First-principles data

- Mg2Ag5Al [Pbam]: r2SCAN ⟨q_Bader⟩(Mg) 1.58 e, ⟨q_Bader⟩(Ag) -0.83 e, ⟨q_Bader⟩(Al) 0.98 e
- Rb2S5 (001) (P2_12_12_1)/CdS (10-10) (P6_3mc) junction: r²SCAN+rVV10 work per unit area to separate the interface into two free surfaces 0.35 J m-2, shortest distance across the interface 2.63 Å, interfacial dipole shift -1.25 eV
- ScInGa2N4 [R-3m], +2.4% biaxial strain in the (0001) plane: r2SCAN E_strain 18.09 meV/atom, avg. in-plane stress (+ = tension) 10.99 GPa
- Zn2P4O12·8H2O [P-1]: r2SCAN elastic modulus c44 14.2 GPa, elastic modulus c55 21.1 GPa, elastic modulus c66 20.2 GPa, elastic modulus c14 -0.1 GPa, elastic modulus c15 -5.4 GPa, elastic modulus c16 -6.9 GPa
- Mo2N [Pmmn], neutral Mo vacancy (14-fold site), 24-atom cell: r²SCAN-L DOS near EF (about ±0.4 eV) 0.521 states/eV per atom
- Cr2As [Fm-3m]: LDA (remark: not the ground state) cell volume per atom 14.2 Å3/atom; vs measured: Cr2As (P4/nmm): volume = 13.64 Å³/atom (diffraction)
- RbClO4 [P6222]: HSE06 theoretical VBM–CBM gap 7.40 eV
- Hf4Cu2Zn5 [P2/m]: r2SCAN ⟨q_Bader⟩(Hf) 1.33 e, ⟨q_Bader⟩(Cu) -1.09 e, ⟨q_Bader⟩(Zn) -0.62 e
- wurtzite GaN, substitutional Sn on the Ga site paired with substitutional S on the N site: HSE06 (remark: at or just beyond a band edge in HSE06) donor level (+1/0) above Ev 3.24 eV, donor level (+1/0) below Ec -0.04 eV
- Sm2O2Se (01-11) (P-3m1) grown on HgCdTe2 (100) (P-4m2) [zincblende (110)]: r²SCAN+rVV10 with HSE06 band edges (remark: 4f levels left out) valence band offset Ev(film) − Ev(substrate) -0.76 eV, conduction band offset Ec(film) − Ec(substrate) 1.78 eV
- KPbDyBr6 [P-31c]: r²SCAN+rVV10 shifted to the HSE06 gap ordinary refractive index at 589 nm 1.96, nc(589 nm) 1.90
- PtVSe4 [Cm]: r²SCAN+rVV10 principal EFG component Vzz at the V site 3.70 ×10²¹ V/m², electric field gradient asymmetry η at the vanadium nucleus 0.26, V quadrupolar coupling magnitude 4.65 MHz, highest-frequency V NQR line 0.989 MHz
- Ag4Br2I3Cl3 [Cm]: PBEsol+D3(BJ) (remark: doubtful: it includes the strain energy of another functional's geometry) excess enthalpy over a mechanical mixture of Pm Ag2BrCl3 and Pm Ag2BrI3 -2.893 meV/atom
- LiNi3AlO5 [C2/m]: r²SCAN+U total magnetic moment per atom 0.00 μB/atom
- amorphous In15Ge23Sb24Te38: r²SCAN+rVV10 (remark: a learned potential made the glass; this method failed its lab check; its conductivities tend to be low) thermal conductivity at 300 K from Allen-Feldman theory 0.163 W m-1 K-1, thermal diffusivity α at 300 K 0.128 mm²/s
- ZnZrO3 [R-3c], electron transport: r²SCAN + spin-orbit coupling peak relaxation-time-normalized power factor at 300 K with S at least 100 μV K⁻¹ in absolute value 3.0 ×10¹⁰ W/(m K² s), peak relaxation-time-normalized power factor at 600 K with S at least 100 μV K⁻¹ in absolute value 8.1 ×10¹⁰ W/(m K² s)